Computed values

RbTl2MoBr6 (P21/c) by r2SCAN+U+rVV10 => V_zz(Rb) 3.10 ×10²¹ V/m², electric field gradient asymmetry η at the rubidium nucleus 0.57, Rb quadrupolar coupling magnitude 10.0 MHz, highest nuclear quadrupole resonance frequency of rubidium 5.27 MHz, V_zz(Tl) 4.96 ×10²¹ V/m², electric field gradient asymmetry η at the thallium nucleus 0.41
Y6C2PS3 (C2/m), (010) surface, 11.3 Å film by DFT-HSE06 => E_vac − E_F 2.19 eV
Yb4Ni6Al23 (C2/m) by DFT-r2SCAN => L* 80, CIELAB a* 1, CIE b* -1, C* (CIELAB color) 2
GaSb/In0.25Al0.5Ga0.25As0.5625Sb0.4375 on GaSb(001) by HSE06+SOC => ΔE_c (In0.25Al0.5Ga0.25As0.5625Sb0.4375 relative to GaSb) -0.0695 eV, ΔE_v (GaSb relative to In0.25Al0.5Ga0.25As0.5625Sb0.4375) 0.441 eV, calculated energy gap of GaSb 0.589 eV, calculated energy gap of In0.25Al0.5Ga0.25As0.5625Sb0.4375 0.961 eV
vacancy-ordered double perovskite rubidium hexaiodotellurate (P4/mnc), neutral I-on-Te antisite (ITe), calculated in a cell of 36 atoms by DFT (LDA) (remark: doubtful) => calculated largest energy gap near the Fermi level 0.400 eV [experiment: undoped Rb2TeI6 (P4/mnc): optical gap 1.43 eV (optical)]
ScNbCo2Bi2 (Pmn21), holes by HSE06+SOC => max. power factor/τ (Seebeck magnitude ≥ 100 μV/K, T = 600 K) 17 ×10¹⁰ W/(m K² s)
Y3In3TiS8 (R-3m) by DFT-HSE06 => calculated VBM–CBM gap 0.30 eV
MgZn2S2Te (Imm2) by PBEsol+D3 => hole effective mass (harmonic mean over directions) 0.571 m₀